Computed values

| Compound | Symmetry | System | Method | Remark | Result | lab value |
|---|---|---|---|---|---|---|
| Ba2Pd5Ag5 | Pmmm | - | DFT-r2SCAN | - | C44 32.0 GPa; C55 34.6 GPa; C66 41.3 GPa | - |
| Ga2GeO4 | Ama2 | - | DFT-r2SCAN | - | average Ga Bader charge 1.95 e; average Ge Bader charge 1.36 e; average O Bader charge -1.32 e | - |
| hexagonal Pd2Si(10-10) grown on hexagonal SrCuAs(10-10) | - | - | r2SCAN+rVV10 | - | shortest distance across the interface 2.27 Å; interface dipole Δ 1.04 eV | - |
| Ga2SiSe | I-42d | interstitial H, in the growth that favours it most | r2SCAN with HSE06 band edges | - | defect formation energy at mid-gap 1.63 eV | - |
| CuHo2BaO5 | No. 62 | - | DFT (LDA) | - | lattice constant a 11.906 Å; b-axis lattice constant 5.540 Å; lattice parameter c 6.971 Å | a = 12.182, b = 5.663, c = 7.134 Å (diffraction, on the paper's own axes) |
| Cr2TaB6 | No. 191 | - | r2SCAN with spin–orbit coupling | - | orbital moment μ_L of Cr for spins parallel to the c axis 0.023 μ_B | - |
| SnGe2Si | No. 122 | at 600 K | DFT-r2SCAN | - | lattice thermal conductivity along the a axis within a single 100 nm grain 6.1 W/m·K; κ_L ∥ b (within one 100 nm grain) 6.1 W/m·K; lattice thermal conductivity κ_L of an individual 100 nm crystallite along the c axis 4.8 W/m·K | - |
| Ta3SrSe6 | No. 193 | - | r2SCAN+rVV10 | metallic, and in good metals electrons carry most of the heat | K/μ 1.64; v_l 3.85 km/s; S-wave velocity V_S 2.23 km/s; Debye velocity 2.48 km/s; Debye temperature (Θ_D) 254 K; minimal lattice thermal conductivity (k_min) 0.55 W/m·K | - |
| Cu2GeTe4 | No. 121 | - | r2SCAN+rVV10 | - | λ at the reflectance dip 560 nm; minimum reflectance of the dip 19 % | - |
| PaCs3S8 | No. 121 | - | r2SCAN+rVV10 | - | average Cs Bader charge 0.83 e; average Pa Bader charge 2.29 e; average S Bader charge -0.60 e | - |
| Tm | Fm-3m | - | DFT-r2SCAN | - | atomic volume 30 Å3/atom | Tm (P63/mmc): volume 30.10 Å³/atom (diffraction) |
| C10H13Cl2NO4 | No. 2 | - | DFT-HSE06 | - | calculated lowest direct bandgap 2.28 eV; calculated E_g^SOC 2.24 eV | - |
| ZnW2O4 | No. 227 | -2.25% biaxial strain in the (111) plane | HISS | - | calculated energy gap 0.0 eV | - |
| Na2MgSnSSe3 | Cm | - | PET-OMAD-S (machine-learned potential) | - | atomic volume 29 Å3/atom | - |
| La2YInO6 | P21/c | electrons | HSE06 with spin–orbit coupling | - | S at carrier concentration 1e+18 cm⁻³ and T = 600 K -487 uV/K; S at carrier concentration 1e+19 cm⁻³ and T = 600 K -292 uV/K; S at carrier concentration 1e+20 cm⁻³ and T = 600 K -122 uV/K | - |
| C10H12BrNO3 | P21 | - | DFT-HSE06 | - | calculated energy gap 4.4 eV | - |
| Al2Zn2Sr | No. 123 | - | WC | - | bulk modulus 64 GPa | - |
| WVO5 | No. 62 | - | DFT-HSE06 | - | calculated energy gap 2.9 eV | - |
| ZrSc2La | No. 47 | - | DFT-r2SCAN | - | ρλ figure of merit along the worst transport axis 24.5 ×10⁻¹⁶ Ω m² | - |
| Au2PtBa8 | No. 12 | - | DFT-r2SCAN | - | ΔH_f -0.5 eV/atom | - |
| Ni20Sc3P6 | No. 225 | - | DFT-r2SCAN | - | atomic volume 12 Å3/atom | - |
| VO(SeO3)·H2O | No. 2 | - | r2SCAN+U+rVV10 | - | mean vibrational wavenumber of the V sublattice 328 cm⁻¹; mean vibrational wavenumber of the H sublattice 1637 cm⁻¹; mean vibrational wavenumber of the Se sublattice 258 cm⁻¹; mean vibrational wavenumber of the O sublattice 437 cm⁻¹ | - |
| Ba8Sb5S | I-4 | - | r2SCAN+rVV10 | - | C16 -3.1 GPa | - |
| Cu4Nb5Si4 | No. 87 | - | r2SCAN, with independent particles | - | film extinction coefficient at 365 nm 2.57; 365 nm refractive index (RI) of the film 2.91 | - |